Simulation summary

TaWMoAs3 (tantalum tungsten molybdenum arsenide) (R3, No. 146)
functional: PBEsol+DMFT
coefficient of the T-linear term in the electronic heat capacity: 8.832 mJ/(mol K²)

Ru2Rh4Pt3 (C2/m)
functional: r2SCAN meta-GGA
distance to the convex hull: 14 meV per atom
E_coh per atom: 5.74 eV per atom
density of states at the Fermi energy: 0.99 per eV per atom
γ_bare: 21.06 mJ/(mol K²)
D_calc: 15.59 g/cm^3
E_form (SOC): -0.029 eV per atom

La8Ni2C (lanthanum nickel carbide) (C2/m, No. 12)
functional: r2SCAN meta-GGA
distance to the convex hull: 43 meV per atom
E_coh per atom: 4.54 eV per atom
density of states at the Fermi energy: 0.99 per eV per atom
γ_bare: 25.7 mJ/(mol K²)
D_calc: 6.18 g/cm^3

Rh-Co-Ni compound RhCo2Ni (Pmm2, No. 25), -0.75% biaxial strain in the (001) plane
functional: PBEsol+DMFT
coefficient of the T-linear term in the electronic heat capacity: 54.68 mJ/(mol K²)

Sn18.9Zn8Zr4.9W3.1O65 glass
functional: r²SCAN+rVV10
remark: a learned potential made the glass
S_vib(300 K): 2.44 k_B per atom
zero-point energy: 67.8 meV per atom

Ca2BN2F (Pnma, No. 62)
functional: r2SCAN meta-GGA
heat capacity at 50 K and constant volume: 13.2 J/(mol K)
heat capacity at 100 K and constant volume: 49.2 J/(mol K)
heat capacity at 200 K and constant volume: 93.6 J/(mol K)
heat capacity at 298 K and constant volume: 112.2 J/(mol K)
heat capacity at 600 K and constant volume: 133.8 J/(mol K)
heat capacity at 1000 K and constant volume: 142.2 J/(mol K)

W-Co compound WCo (R-3m, No. 166), (11-20) surface plane, 4.0 Å film
functional: PBEsol+DMFT
coefficient of the T-linear term in the electronic heat capacity: 18.200 mJ/(mol K²)

NiNaAsO4 (R-3, No. 148)
functional: r²SCAN+U
heat capacity at 50 K and constant volume: 26.6 J/(mol K)
heat capacity at 100 K and constant volume: 63.0 J/(mol K)
heat capacity at 200 K and constant volume: 108.5 J/(mol K)
heat capacity at 298 K and constant volume: 132.3 J/(mol K)
heat capacity at 600 K and constant volume: 160.3 J/(mol K)
heat capacity at 1000 K and constant volume: 168.7 J/(mol K)

BaPt2BiSb (barium platinum bismuth antimonide) (P2_1/m, No. 11)
functional: r²SCAN+rVV10
distance to the convex hull: 0.0 meV per atom
E_coh per atom: 4.77 eV per atom
density of states at the Fermi energy: 0.49 per eV per atom
γ_bare: 5.75 mJ/(mol K²)
D_calc: 11.47 g/cm^3
E_form (SOC): -0.751 eV per atom

BaAs (P-62m)
functional: r²SCAN+rVV10
heat capacity at 50 K and constant volume: 26.2 J/(mol K)
heat capacity at 100 K and constant volume: 40.8 J/(mol K)
heat capacity at 200 K and constant volume: 47.2 J/(mol K)
heat capacity at 298 K and constant volume: 48.6 J/(mol K)
heat capacity at 600 K and constant volume: 49.6 J/(mol K)
heat capacity at 1000 K and constant volume: 49.8 J/(mol K)

Ni-Ga compound Ni3Ga (I4/mmm, No. 139)
functional: PBEsol+DMFT
coefficient of the T-linear term in the electronic heat capacity: 15.272 mJ/(mol K²)
expt.: Ni3Ga (Cu3Au type, Pm-3m): Sommerfeld coefficient = 24 mJ/(mol K²)

RbLaS2 (R-3m)
functional: r²SCAN+rVV10
vibrational contribution to the entropy at 50 K: 20.0 J/(mol K)
vibrational contribution to the entropy at 100 K: 56.4 J/(mol K)
vibrational contribution to the entropy at 200 K: 112.4 J/(mol K)
vibrational contribution to the entropy at 298 K: 149.6 J/(mol K)
vibrational contribution to the entropy at 600 K: 217.6 J/(mol K)
vibrational contribution to the entropy at 1000 K: 268.0 J/(mol K)

Mo-Zn compound MoZn7 (Fm-3m, No. 225)
functional: r2SCAN meta-GGA
vibrational contribution to the entropy at 50 K: 32.8 J/(mol K)
vibrational contribution to the entropy at 100 K: 106.4 J/(mol K)
vibrational contribution to the entropy at 200 K: 220.8 J/(mol K)
vibrational contribution to the entropy at 298 K: 295.2 J/(mol K)
vibrational contribution to the entropy at 600 K: 431.2 J/(mol K)
vibrational contribution to the entropy at 1000 K: 532.8 J/(mol K)

TlFeO3 (thallium iron oxide) (Pnma, No. 62)
functional: harmonic phonons (r²SCAN+U, with PBEsol+U's Born charges)
ratio of upper to lower edge of the lowest phonon band gap (r2SCAN+U, 1 if no gap): 1
E_ZPE (r²SCAN+U): 55.9 meV per atom
vibrational entropy at 298 K (r2SCAN+U): 115.5 J/(mol K)
CV at 298 K (harmonic, r²SCAN+U): 102.0 J/(mol K)

Fe-Ir compound Fe2Ir3 (R-3m, No. 166)
functional: PBEsol+DMFT
coefficient of the T-linear term in the electronic heat capacity: 58.55 mJ/(mol K²)

La-Y-Bi compound La2YBi3 (P-3m1, No. 164)
functional: r²SCAN+rVV10
distance to the convex hull: 5 meV per atom
E_coh per atom: 4.65 eV per atom
density of states at the Fermi energy: 0.10 per eV per atom
γ_bare: 1.38 mJ/(mol K²)
D_calc: 7.95 g/cm^3
E_form (SOC): -1.233 eV per atom

CrRu3Si2 (chromium ruthenium silicide) (P4/mmm, No. 123)
functional: r2SCAN meta-GGA
distance to the convex hull: 97 meV per atom
E_coh per atom: 5.75 eV per atom
density of states at the Fermi energy: 0.40 per eV per atom
γ_bare: 5.70 mJ/(mol K²)
D_calc: 8.97 g/cm^3

MgCu4Sn-type Ni4MgLa, bands: pbesol
functional: PBEsol+Gutzwiller
mass enhancement in the Gutzwiller approximation: 1.05
Gutzwiller linear specific-heat coefficient γ per f.u.: 6.7 mJ/(mol K²)
single-component local moment m_rms of the most magnetic site within the Gutzwiller approximation (GA): 0.77 μB
expt.: Sommerfeld coefficient = 19.02 mJ/(mol K²) (with a slight excess of Mg, by thermal relaxation calorimetry, on a single crystal)

FePtTe4 (iron platinum telluride) (P2/m, No. 10)
functional: r²SCAN+rVV10
distance to the convex hull: 47 meV per atom
E_coh per atom: 3.73 eV per atom
density of states at the Fermi energy: 0.40 per eV per atom
γ_bare: 5.64 mJ/(mol K²)
D_calc: 8.53 g/cm^3
E_form (SOC): -0.207 eV per atom

Y-Ni-Bi compound YNiBi (P6_3/mmc, No. 194)
functional: PBEsol+DMFT
coefficient of the T-linear term in the electronic heat capacity: 3.102 mJ/(mol K²)

La3In4Si (lanthanum indium silicide) (I4/mcm, No. 140)
functional: r2SCAN meta-GGA
distance to the convex hull: 40 meV per atom
E_coh per atom: 3.93 eV per atom
density of states at the Fermi energy: 0.70 per eV per atom
γ_bare: 13.20 mJ/(mol K²)
D_calc: 6.58 g/cm^3

Ir2NiGe (iridium nickel germanide) (Fmmm, No. 69)
functional: r2SCAN meta-GGA
distance to the convex hull: 87 meV per atom
E_coh per atom: 5.80 eV per atom
density of states at the Fermi energy: 0.66 per eV per atom
γ_bare: 6.24 mJ/(mol K²)
D_calc: 16.21 g/cm^3
E_form (SOC): -0.101 eV per atom

InHgSbSe (R3m, No. 160)
functional: r2SCAN meta-GGA
lowest q = 0 optical phonon frequency ν_opt (minus sign if imaginary): 21.70 cm^-1
constant-pressure heat capacity at room temperature: 97.88 J/(mol K)
S at 298.15 K: 190.48 J/(mol K)

Hf-V-Rh compound Hf2V3Rh (R-3m, No. 166)
functional: r2SCAN meta-GGA
distance to the convex hull: 0.0 meV per atom
E_coh per atom: 5.74 eV per atom
density of states at the Fermi energy: 0.44 per eV per atom
γ_bare: 6.24 mJ/(mol K²)
D_calc: 10.52 g/cm^3
E_form (SOC): -0.379 eV per atom